First-principles data

| Compound | Space group | Method | Result | experimental value |
|---|---|---|---|---|
| ZnInGaO4 | R3m | GW (G₀W₀@r²SCAN) | calculated minimum direct band gap 3.48 eV; QP weight at the VBM 0.77; QP renormalization factor Z_CBM 0.84; calculated Eg (with SOC) 3.45 eV; calculated direct band gap with SOC 3.45 eV | ZnInGaO4 (R-3m): band gap = 3.27 eV (powder, optical gap), band gap = 3.5 eV (single crystal) |
| rhombohedral LiIn2AsO6 | #146 | HSE06 hybrid DFT | calculated minimum direct band gap 3.78 eV; calculated Eg (with SOC) 3.74 eV | - |
| rutile TiO2 | P42/mnm | PBE0 | calculated minimum direct band gap 4.20 eV | smallest direct gap = 3.2 eV (rutile) |
| orthorhombic BeB2C2 | #59 | HSE06 hybrid DFT | calculated minimum direct band gap 1.67 eV; calculated Eg (with SOC) 1.09 eV | - |
| tetragonal ordered Ga0.5Al0.5Sb | #115 | HSE06 hybrid DFT | calculated minimum direct band gap 1.26 eV; calculated Eg (with SOC) 0.87 eV; calculated direct band gap with SOC 1.03 eV | - |
| monoclinic RaCaCl4 | #13 | HSE06 hybrid DFT | calculated minimum direct band gap 6.57 eV; calculated Eg (with SOC) 6.53 eV; calculated direct band gap with SOC 6.53 eV | - |
| monoclinic LiBiP2O7 | #4 | HSE06 hybrid DFT | calculated minimum direct band gap 5.90 eV; calculated Eg (with SOC) 4.80 eV; calculated direct band gap with SOC 4.90 eV | - |
| wurtzite GaN | #186 | HSE06 hybrid DFT | calculated minimum direct band gap 3.25 eV | band gap = 3.36 eV (bulk) |